Simulation summary

When YHfBe2Si2 (yttrium hafnium beryllium silicide) (P-3m1) is calculated with DFT-r2SCAN, the bulk modulus is 122 GPa.
When the neutral point defect V_Y in Y2Pt3ZnGa4 intermetallic (P-4m2) (30-atom supercell) is calculated with BEEF-vdW, the density of states within about 0.4 eV of the Fermi level is 0.517 states/eV per atom.
We ran RPBE on rock-salt InTe (remark: the same as without the splitting, since it is a metal in RPBE) and found that its highest phonon at Γ with LO-TO splitting is 68.1 cm⁻¹.
We ran DFT-HSE06 on PbZrF6 (lead zirconium fluoride) (Fm-3m) and found that its calculated band gap is 6.9 eV.
When Sc2Mn3Al intermetallic (C2) is calculated with DFT-r2SCAN, the elastic constant (C44) is 59.1 GPa, the elastic constant (C55) is 58.8 GPa, the elastic constant (C66) is 63.1 GPa, the elastic constant (C15) is -8.7 GPa, the elastic constant (C25) is 9.3 GPa and the elastic constant (C35) is -0.1 GPa.
When the (01-15) facet of Hf2Ru3Sb2 (hafnium ruthenium antimonide) (R3m) (terminated by Sb over Ru, from the bulk band edges) is calculated with DFT-r2SCAN, the surface ionization energy is 4.1 eV.
When GaAlN2 (gallium aluminum nitride) (I-42d) is calculated with DFT-r2SCAN, the energy relative to the P-4m2 structure is -2.51 meV/atom.
When VAl8 intermetallic (I4/mmm) is calculated with DFT-r2SCAN, the states at the Fermi level is 0.49 per eV per atom.
When AsFO (P21/c) is calculated with r2SCAN+rVV10, the electrons per atom (filled shells, F 2p) is 5.6 and the band centre from the valence band top (filled shells, F 2p) is -4.00 eV.
We ran r2SCAN+rVV10 on Al2SSe2 (I41md) and found that its calculated smallest direct gap is 3.021 eV.
In the lab, Na3O4P (P-421c) shows a cohesive energy of 3550.7 kJ/mol (298 K). When Na3O4P (I-42m) is calculated with AFQMC, the cohesive energy is 4.591 eV/atom.
Experiment gives La2Mn2O3Se2 (I4/mmm) an optical gap of 1.56 eV (single crystal, dark exciton). We ran DFT-HSE06 on La2Mn2O3Se2 (I4/mmm) and found that its calculated band gap is 2.5 eV.
We ran DFT-r2SCAN on IrPdZnGa (P4mm) and found that its unscreened plasma energy of free electrons is 5.64 eV, its least unscreened plasma energy over polarisations is 4.93 eV, its lowest plasmon is 19.16 eV, its plasmonic quality −ε1/ε2 at 633 nm is 0.21, its sunlight absorbed by an opaque piece is 44 % and its daylight through a 10 nm film is 33 %.
We ran DFT-HSE06 on Zr3Au2In intermetallic (P4/mmm) and found that its density of states within about 0.2 eV of the Fermi level is 0.735 states/eV per atom, its shear modulus (Hill average) is 36.91 GPa, its Young's modulus (Hill average) is 100.6 GPa, its elastic constant C11 is 136.4 GPa, its elastic constant C12 is 118.5 GPa and its elastic constant C13 is 103.4 GPa.
We ran r2SCAN+rVV10 on KMnTe2 (I-4m2) and found that its absorption of a small sphere in water (400 to 700 nm) is 5.3 μm²/μm³ and its absorption of a small sphere in water (700 to 1350 nm) is 24 μm²/μm³.
We ran r2SCAN+rVV10 on pyrochlore La2Zr2O7(110) covered by fcc Pt(110) and found that its shortest distance across is 2.03 Å and its interface dipole is 2.00 eV.
When CoO2Se2Sr2Zn (P3m1) is calculated with DFT-r2SCAN, the highest phonon frequency is 635 cm-1, the mean phonon frequency is 206 cm-1, the Debye temperature of the mean phonon frequency is 395 K, the widest phonon gap is 141 cm-1, the zero point energy is 38.3 meV/atom and the isochoric specific heat at 298 K is 0.367 J/(g K).
We ran MACE-MPA-0 (machine-learned potential) on AsIn4P3 (R-3m) (remark: without LO-TO splitting) and found that its top optical phonon is 231 cm⁻¹.
When beta-NaFeO2-type GeN2Zn is calculated with DFT-r2SCAN, the rms displacement along one axis (N, 0 K) is 4.9 pm, the rms displacement along one axis (N, 300 K) is 6.3 pm, the rms displacement along one axis (Zn, 0 K) is 4.0 pm, the rms displacement along one axis (Zn, 300 K) is 6.9 pm, the rms displacement along one axis (Ge, 0 K) is 3.3 pm and the rms displacement along one axis (Ge, 300 K) is 5.4 pm.
We ran r2SCAN+U on VO2 (vanadium oxide) (Pca21) and found that its site moments (V) is 0.84 μB.
We ran DFT-r2SCAN on Mg3Hg2Se5 (magnesium mercury selenide) (I-4m2) and found that its density is 5.24 g/cm³, its energy above competing phases is 13 meV/atom and its cohesive energy is 2.84 eV/atom.
We ran DFT-r2SCAN on Y4Rh2Zn (P4/mmm) and found that its resistivity times mean free path along worst axis is 15.1 ×10⁻¹⁶ Ω m².
We ran r2SCAN+U on CoO3Te (Pnma) and found that its rms displacement at 298 K (O, a) is 0.089 Å, its rms displacement at 298 K (O, b) is 0.083 Å and its rms displacement at 298 K (O, c) is 0.086 Å.
When SrTcMnP2 (I-4m2) is calculated with DFT-r2SCAN, the unscreened plasma energy of free electrons is 3.35 eV, the least unscreened plasma energy over polarisations is 1.94 eV, the lowest plasmon is 17.16 eV, the sunlight absorbed by an opaque piece is 53 %, the daylight through a 10 nm film is 31 % and the width of hyperbolic range is 0.00 eV.
We ran DFT-r2SCAN on MgGa4O7 (C2/c) and found that its distance to the next valence band is 0.02 eV.
We ran r2SCAN+U on GeMoO6Ti (P-31c) and found that its bulk over shear modulus is 2.87, its longitudinal sound speed is 7.91 km/s, its transverse sound speed is 3.86 km/s, its mean sound speed is 4.34 km/s, its Debye temperature is 592 K and its minimum lattice thermal conductivity is 1.8 W/(m K).
We ran r2SCAN+rVV10 with HSE06 band edges on tetragonal MgF2(110) grown on thortveitite-type Lu2Si2O7(010) and found that its valence offset (film less substrate) is -3.36 eV and its conduction offset (film less substrate) is -0.46 eV.
When Ni12CuGe3 (nickel copper germanide) (P4/mmm) is calculated with DFT-r2SCAN, the volume is 11 Å³ per atom.
We ran DFT-r2SCAN on Ca4GeSi (R-3m) (at T = 300 K) and found that its median free path (heat carriers) is 21 nm, its median speed (heat carriers) is 3.1 km/s and its median lifetime (heat carriers) is 7.0 ps.
When the (101) facet of Y5AuCu4 intermetallic (P4/mmm) (10.2-Å-thick slab) is calculated with DFT-HSE06, the calculated band gap is 0.0 eV.
We ran DFT-r2SCAN on AsCu3Se4 (P-43m) and found that its wavelength (dip in reflectance) is 540 nm and its reflectance (dip in reflectance) is 27 %.
We ran DFT-r2SCAN on ZrInSn (Cmcm) and found that its states at Fermi level with spin-orbit coupling is 0.46 per eV per atom.